## clinobarylite (BaBe₂Si₂O₇), silicon-on-beryllium antisite defect
r2SCAN with HSE06 band edges results
remark: further charges may be stable
(2+/0) CTL above the VBM: 5.22 eV
(2+/0) CTL below the CBM: 2.42 eV
(0/2-) CTL above the VBM: 6.60 eV
(0/2-) CTL below the CBM: 1.04 eV

## Bi1 Mn2 O8 Pa1 [I-4m2, tetragonal]
r2SCAN+U results
electron effective mass: 9.70 m_0

## ilmenite-type ZnSnO3 [R-3], -1% uniaxial strain along [0001]
r2SCAN0 results
calculated electronic band gap: 4.5 eV
observed: unstrained ZnSnO3 (R-3): optical gap 3.7 eV (at an unstated temperature, by optical absorption)

## Ag1 Cl4 H2 Rb1 [I222, orthorhombic]
r2SCAN+rVV10 results
electron effective mass along a: 0.44 m_0
electron mass parallel to the c-axis: 0.48 m_0
electron m* (∥ b): 0.53 m_0